Calculated properties

RbSn4S8 (C2/m, monoclinic), absolute temperature 300 K by r2SCAN+rVV10 => phonon frequency below which 50% of the heat is carried 57 cm-1, phonon frequency below which 90% of the heat is carried 139 cm-1
BaCaSbF7 (P21/c, monoclinic) by DFT-r2SCAN => mean Bader atomic volume of barium 25.4 Å3, mean Bader atomic volume of calcium 11.5 Å3, mean Bader atomic volume of antimony 18.4 Å3, mean Bader atomic volume of fluorine 15.1 Å3
LiZnAsO4 (I-4, tetragonal) by SevenNet-l3i5+D3(BJ) (machine-learned potential) (remark: without LO-TO splitting) => maximum zone-center phonon frequency (no LO-TO splitting) 776 cm-1
Sr3CePu2N6 (C2/m, monoclinic) by DFT-r2SCAN => shortest Pu–N distance 2.39 Å, shortest Ce–N distance 2.42 Å, shortest Sr–N distance 2.68 Å
NF3 (P63, hexagonal) by r2SCAN+rVV10 => volumetric mass density 2.04 g cm⁻³, cohesion energy 2.39 eV/atom
Gd2S3-type Y2O3 (Pnma, orthorhombic) by r2SCAN shifted to the HSE06 gap => direct optical absorption onset E_onset at 1 μm⁻¹ 4.98 eV, theoretical absorption onset energy minus bandgap 0.70 eV, direct optical absorption onset E_onset at 10 μm⁻¹ 5.73 eV, 589 nm absorption coefficient due to k-conserving transitions 0.00 per μm, ideal solar cell efficiency for a 0.5 μm thick absorber with direct absorption only 0.0 %
NaTl-type LiZn (Fd-3m, cubic) by DFT-r2SCAN => DOS at the Fermi level 0.29 per eV per atom
Hf3Ga3Al2 (Cmcm, orthorhombic) by DFT-r2SCAN => N(EF) with SOC 0.32 per eV per atom
Bi2CrSe4 (C2/m, monoclinic) by r2SCAN+rVV10 => fractional change in magnetic moment per fractional change in volume 0.07, hydrostatic bulk modulus 38.7 GPa
Ti7Al13 (Pmmm, orthorhombic), (011) surface by DFT-r2SCAN => surface energy per unit area 1.93 J m⁻²
Ra2GdSbO6 (Fm-3m, cubic) by DFT-r2SCAN => effective density of states for holes at T = 300 K 1.1e+21 cm⁻³, E(VB) − E(VB−1) in the spin channel of the valence-band maximum 0.00 eV, energy distance to the opposite-spin VBM 0.00 eV
NiFe3Sn2(PO4)6 (R3), 119Sn Mössbauer spectrum by DFT-r2SCAN => site-averaged isomer shift δIS (CaSnO3 or SnO2 reference) -0.02 mm/s
MgHg2SSe2 (Cmc21), (110) surface, 12.6 Å film by DFT-r2SCAN => surface IP 5.94 eV
RuCoPtAl (F-43m) by DFT-r2SCAN => net spin moment 0.71 μ_B/atom
CoSn4 (Fdd2) by DFT-r2SCAN => unscreened plasma energy of the conduction electrons 3.67 eV, smallest eigenvalue of the unscreened plasma frequency tensor 3.13 eV, lowest-energy plasmon 13.86 eV, plasmonic quality factor −ε1/ε2 at 633 nm 0.10, absorptance averaged over the solar spectrum in the opaque limit 34 %, daylight transmission at 10 nm thickness 11 %
Sr2Pd3ZnSb4 (P-4m2, tetragonal) by DFT-r2SCAN => ρλ along the worst axis 47.8 ×10⁻¹⁶ Ω m²
Y2Fe12Co5 (R-3m, rhombohedral) by DFT-r2SCAN => local magnetic moment on Y -0.36 μB
C16H20O2P2 (P21/c, monoclinic) by r2SCAN+rVV10 => average net Bader charge per C atom -0.04 e, average net Bader charge per H atom 0.02 e, average net Bader charge per P atom 1.27 e, average net Bader charge per O atom -1.17 e
Ba2MnTeSe2 (Pnma, orthorhombic) by r2SCAN+rVV10 => band gap pressure coefficient -61.7 meV/GPa, theoretical bandgap volume deformation potential αV 2.43 eV, theoretical rate of change of the minimum vertical gap with the natural logarithm of volume 2.43 eV, fractional change in magnetic moment per fractional change in volume 0.10, hydrostatic bulk modulus 39.4 GPa
MgP4 (P21/c, monoclinic), carbon replacing phosphorus (CP), Wyckoff position 4e at (0.25, 0.21, 0.75) by DFT-HSE06 => E(0/−1) - E_VBM 0.04 eV, E_CBM - E(0/−1) 1.16 eV
La2PdAu3Ge4 (P4mm, tetragonal) by DFT-r2SCAN => imaginary dielectric function ε2 (interband only) at 0.5 eV 55, imaginary dielectric function ε2 (interband only) at 0.75 eV 32, imaginary dielectric function ε2 (interband only) at 1 eV 28, imaginary dielectric function ε2 (interband only) at 1.25 eV 18, imaginary dielectric function ε2 (interband only) at 1.5 eV 17, imaginary dielectric function ε2 (interband only) at 2 eV 19
BaPb2SnS4 (Imma, orthorhombic) by r2SCAN+rVV10 => mean Bader atomic volume of barium 25.5 Å3, mean Bader atomic volume of lead 25.1 Å3, mean Bader atomic volume of tin 24.1 Å3, mean Bader atomic volume of sulfur 29.7 Å3
Ba3ZnIn4 (Pmmn, orthorhombic) by DFT-r2SCAN (remark: metallic, and in good metals electrons carry most of the heat) => Pugh ratio (K/G) 2.16, longitudinal sound velocity 2.91 km/s, transverse sound velocity 1.56 km/s, average sound velocity 1.74 km/s, Debye characteristic temperature 158 K, κ_min 0.31 W m-1 K-1
Ca2MgMn2P2O2 (I4/mmm, tetragonal), (107) surface by DFT-r2SCAN => surface IP 3.36 eV
NbWFe2Co8 (P-4m2, tetragonal) by DFT-PBEsol => formation enthalpy -0.03 eV/atom
SrYb4Si5O17 (P21/m) by DFT-r2SCAN => E(VB) − E(VB−1) in the spin channel of the valence-band maximum 0.02 eV
Rb2AlPu3O12 (R-3m) by DFT-r2SCAN => electron effective mass in the ab plane 4.8 m0, electron effective mass me* along the c direction 11 m0
La3Ru2Au (P4/mmm, tetragonal) by DFT-r2SCAN => shear modulus of elasticity 17.8 GPa, Young's modulus 49.8 GPa, Poisson ratio 0.40, volumetric mass density 9.48 g cm⁻³, hydrostatic bulk modulus 83.5 GPa, universal anisotropic index 3.1
1T-VSe2 by HSE06+D3, Reuss's bound, as under hydrostatic pressure => bulk modulus K 46 GPa; vs experiment: bulk modulus 46.5 GPa (1T trigonal, 300 K, high-pressure powder x-ray diffraction)
CaPtO3 (Cmcm, orthorhombic) by r2SCAN with spin–orbit coupling => undoped Seebeck coefficient at 900 K in the density-of-states scattering model -624 μV K⁻¹
UNb2O6 (C2/m, monoclinic) by DFT-HSE06 => max abs(m) in U atomic spheres 1.68 μB
Ca2CuIrO6 (P-1) by r2SCAN+U => Cu-projected spin moment magnitude from a calculation with spin-orbit coupling 0.65 μB, Ir-projected spin moment magnitude from a calculation with spin-orbit coupling 1.01 μB